Formula; Space group; Theory; Remark; Result; experiment
orthorhombic BaSrSi; Pnma; r²SCAN; -; mean atomic volume 36 Å3/atom; -
hexagonal Ca2Pd7Al12; P-6; r²SCAN; -; theoretical band gap E_g 0.0 eV; -
tetragonal BaMoO4; -; r²SCAN; -; mean atomic volume 17 Å3/atom; volume = 16.67 Å³/atom (298 K, diffraction)
tetragonal SrMgTi2N4; P4mm; r²SCAN; -; heat of formation -1.4 eV atom⁻¹; -
tetragonal ScIr2Zn; P4/mmm; r²SCAN; metallic, and in good metals electrons carry most of the heat; "bulk modulus divided by modulus of rigidity 2.18; longitudinal sound velocity 4.87 km/s; transverse acoustic velocity 2.60 km/s; mean acoustic wave velocity 2.90 km/s; Debye temperature T_D 350 K; minimum lattice contribution to the thermal conductivity 0.92 W/mK"; -
rhombohedral RhSn4S8; R-3m; r²SCAN; metallic, and in good metals electrons carry most of the heat; "bulk modulus divided by modulus of rigidity 1.59; longitudinal sound velocity 4.66 km/s; transverse acoustic velocity 2.72 km/s; mean acoustic wave velocity 3.02 km/s; Debye temperature T_D 320 K; minimum lattice contribution to the thermal conductivity 0.71 W/mK"; -
tetragonal LaRh2GaSi; P4/nmm; r²SCAN; -; "wavelength at the reflectance minimum 530 nm; reflectivity at the dip 47 %"; -
InO(OH); Pmn21; HSE06; -; "theoretical direct band gap 3.53 eV; theoretical energy gap including spin-orbit interaction 3.53 eV"; optical gap = 3.7 eV (at an unstated temperature, by diffuse reflectance, on a powder)